DFT results

## TiW7 (space group P4/mmm)
SevenNet-l3i5 (machine-learned potential) results
formation energy: -0.03 eV/atom

## K2CuSb (space group Cmcm), without spin polarization
r2SCAN results
formation energy: -0.41 eV/atom

## TiPtRu2 (space group P21/m)
PBEsol results
formation energy: -0.45 eV/atom

## ZrSnSeTe3 (space group P3m1)
rVV10 results
formation energy: -0.42 eV/atom

## BaAu2Se2 (space group I41/amd)
r2SCAN+rVV10 results
formation energy: -0.97 eV/atom

## Bi2WO6 (bismuth tungsten oxide) (space group C2/m)
r2SCAN results
formation energy: -1.82 eV/atom
observed: Bi2WO6 (Pca21): formation enthalpy -1441 kJ/mol (oxide-melt solution calorimetry)

## Fe3TlCd2 (space group P4/mmm)
HSE06 results
remark: doubtful: it includes the strain energy of another functional's geometry
formation energy: 0.36 eV/atom

## Hf2Rh3Zn2 (space group C2/m)
r2SCAN results
formation energy: -0.76 eV/atom

## Ta4Nb3 (space group P6/mmm)
vdW-DF-cx results
remark: doubtful: it includes the strain energy of another functional's geometry
formation energy: 0.16 eV/atom

## CeNiC2 (space group Amm2)
BLYP results
formation energy: -0.25 eV/atom

## Ba2Ru2ZnSb4 (space group P-1)
r2SCAN results
formation energy: -0.61 eV/atom

## LaPdP (space group P63/mmc)
PBEsol results
formation energy: -1.34 eV/atom